Simulation summary

[DFT (r2SCAN)] Ca2ReO8As (space group I-4): total magnetic moment per atom = 0.00 μB/atom
[r2SCAN + spin-orbit coupling] PtPd2Co4 (space group Cmmm): m_orb(Pd) for M ∥ a = 0.029 Bohr magnetons
[DFT (r2SCAN)] SnIn3Pt4Y2 (space group P-4m2): unscreened Drude plasma energy = 3.97 eV, minimum unscreened ħω_p over polarizations = 2.57 eV, lowest plasmon energy ħω_pl = 12.95 eV, Q_LSP (−ε′/ε″) at 633 nm = 0.27, solar energy absorption of an opaque layer = 42 %, VLT (10 nm film) = 32 %
[r2SCAN with HSE06 band edges] wurtzite beryllium telluride, Ga atom occupying a Be lattice site: no. of unpaired e⁻ (charge +1) = 0.00, no. of unpaired e⁻ (charge 0) = 1, no. of unpaired e⁻ (charge -1) = 0.00
[r2SCAN + spin-orbit coupling] spinel MgY2S4 (space group Fd-3m): spin-orbit split-off energy = 0.094 eV, SOC-induced valence-band spin splitting = 0.00 meV, valence-band spin-splitting coefficient α = 0.00 eV Å, conduction band spin-splitting energy = 0.00 meV, conduction-band spin-splitting coefficient α = 0.00 eV Å
[GLLB-SC] Ba2SF2 (space group P-3m1), at the lattice parameters of Sr2SF2: calculated minimum direct band gap = 6.306 eV
[rVV10] CH7Al3O (space group P-1), at the lattice parameters of CH7Ga3O: conduction-band effective mass = 1.49 m0
[DFT (r2SCAN)] Cr2GaC (chromium gallium carbide) (space group P63/mmc), temperature: 300 K: third-order anharmonic force in classically sampled thermal configurations as a percent of the harmonic force = 14, four-phonon scattering as a percentage of all scattering of heat-carrying phonons = 7, tunnelling contribution as a percentage of thermal conductivity = 1
[DFT (r2SCAN)] Y2TlK3O6 (space group C2/m): electron density-of-states effective mass = 0.59 m0, Nc at room temperature = 1.1e+19 cm⁻³, ΔE to next CB = 3.36 eV, hole effective mass mp* = 4.9 m0, m*_DOS,h = 14 m0, effective valence band density of states (300 K) = 1.3e+21 cm⁻³
[r2SCAN+rVV10] CdCuAgGeSe2S2 (space group C2): enthalpy of formation = -0.44 eV per atom
[DFT (r2SCAN)] CuNi5Ti4 (space group P4/mmm): σ_abs/V for a small spherical nanoparticle in water at λ = 400–700 nm = 11 μm²/μm³, σ_abs/V for a small spherical nanoparticle in water at λ = 700–1350 nm = 7.1 μm²/μm³
[r2SCAN+rVV10] Ca8Bi5P (space group I-4): shear modulus = 17.2 GPa, elastic modulus = 45.0 GPa, transverse contraction ratio = 0.31, density ρ = 5.50 g/cm3, bulk modulus = 39.8 GPa, elastic anisotropy index Aᵁ = 1.0
[DFT (PBEsol)] MgCu2Cl4 (space group Aem2), under an applied pressure of 1 GPa: maximum distance from Mg to its first-shell neighbors = 2.360 Å, ΔV/V0 = -4.081 %
[DFT (r2SCAN)] Sr2Ag4In3Ga (space group P-4m2): mean Sr Bader volume = 20.9 Å3, mean Ag Bader volume = 25.8 Å3, mean In Bader volume = 26.1 Å3, mean Ga Bader volume = 22.5 Å3
[DFT (r2SCAN)] CuNiEu2As2 (space group P-6m2): total magnetic moment per atom = 2.26 μB/atom
[MACE-MPA-0 (machine-learned potential)] Sr2Ta2O7 (strontium pyrotantalate) (space group C2/m), (110) slab, 5.6 Å thick film: surface energy = 0.63 J/m²
[r2SCAN+rVV10 shifted to the HSE06 gap] OsC3O3Cl2 (space group C2/m): refractive index (589 nm, 39° from c) = 1.92, refractive index along the b axis at 589 nm = 1.94, refractive index at 589 nm for light polarized at 24° to a = 2.02
[r2SCAN-L] B2 RuAl (space group Pm-3m): mean atomic volume = 13.4 Å³ per atom [observed: volume 13.39 Å³/atom (diffraction)]
[r2SCAN+rVV10] ThCaTl2Se4 (space group P2/m): Th NQCC (absolute value) = 997 MHz, Th NQR frequency ν_NQR (highest line) = 265 MHz
[DFT (r2SCAN)] güggenite (MgCu2O3), neutral vacancy on the O sublattice, in the oxygen-rich limit, 4e position at fractional coordinates 0.25, 0.1, 0.89: energy of formation = 3.11 eV
[DFT (r2SCAN)] Nb6TaTi (space group Amm2): shear modulus = 33.9 GPa, elastic modulus = 95.3 GPa, transverse contraction ratio = 0.41, density ρ = 9.11 g/cm3, bulk modulus = 168 GPa, elastic anisotropy index Aᵁ = 0.93
[DFT (r2SCAN)] Zn3Ag2Pr (space group P6/mmm) (remark: 4f moments left out): total magnetic moment per atom = 0.00 μB/atom
[r2SCAN+rVV10] GaAgP2Se6 (space group Pbca): mean atomic volume = 25.7 Å³ per atom [observed: volume 25.56 Å³/atom (diffraction)]
[DFT (r2SCAN)] Sn2Pd2Rh4B (space group I4/mmm): ρλ along the worst axis = 25.4 ×10⁻¹⁶ Ω m²